{"compound": "rhombohedral PbSnSTe", "space_group": "R3m", "system": "P = 4.5 GPa", "method": "HSE06@PBE", "remark": "doubtful: the gap is so narrow that the bands may be crossed or inverted", "theoretical smallest direct gap [eV]": 0.031}
{"compound": "antifluorite K2O", "method": "HSE06@PBE", "theoretical smallest direct gap [eV]": 3.889}
{"compound": "zircon-type YPO4", "method": "HSE06@PBE", "theoretical smallest direct gap [eV]": 8.088, "experimental value": "optical gap = 8.55 eV (powder, 7 K, exciton peak in VUV luminescence excitation spectrum)"}
{"compound": "CuAu-I Ga0.5Al0.5As", "system": "ε = -3.6% along [001], all other strain components zero", "method": "PBE+D3(BJ)", "theoretical smallest direct gap [eV]": 1.117}
{"compound": "zincblende BN(110) surface", "system": "slab thickness = 7.6 Å", "method": "PBE0@PBE", "theoretical smallest direct gap [eV]": 5.363, "experimental value": "BN (hexagonal layered, P63/mmc): smallest direct gap = 6.36 eV (film, 300 K, photocurrent excitation spectroscopy)"}
{"compound": "tetragonal ordered Ga0.75Al0.25N", "space_group": "I-42m", "method": "HSE06@PBE", "theoretical smallest direct gap [eV]": 3.635, "experimental value": "Ga0.75Al0.25N (alloy, P63mc): band gap = 3.95 eV (film, 106 nm, 300 K, spectroscopic ellipsometry)"}
{"compound": "cubic Ca2Si", "method": "RPBE", "theoretical smallest direct gap [eV]": 0.998, "experimental value": "Ca2Si (Pnma): band gap = 0.9 eV (298 K)"}
{"compound": "rocksalt MgO", "system": "under biaxial strain of -2.4% in the (111) plane", "method": "GW (G0W0 from PBE)", "theoretical smallest direct gap [eV]": 7.539, "experimental value": "unstrained MgO (Fm-3m): band gap = 7.83 eV"}
{"compound": "cubic PtZrSi", "space_group": "F-43m", "method": "LDA", "theoretical smallest direct gap [eV]": 1.857}
{"compound": "zinc-blende InP", "space_group": "F-43m", "system": "-1.5% biaxial strain in the (001) plane", "method": "LDA", "theoretical smallest direct gap [eV]": 0.608, "experimental value": "unstrained InP (sphalerite, F-43m): band gap = 1.3 eV"}
{"compound": "SnSb2Se2Te2", "system": "ultrathin sheet, uniaxial strain εxx = +1.6%, x ∥ shortest lattice vector", "method": "HSE06@PBE", "theoretical smallest direct gap [eV]": 0.800}
{"compound": "hexagonal diamond Si", "system": "under uniaxial strain of +0.8% in the [11-20] direction", "method": "GW (G0W0 from PBE)", "theoretical smallest direct gap [eV]": 1.546, "experimental value": "unstrained Si (Fd-3m): smallest direct gap = 3.4 eV (300 K)"}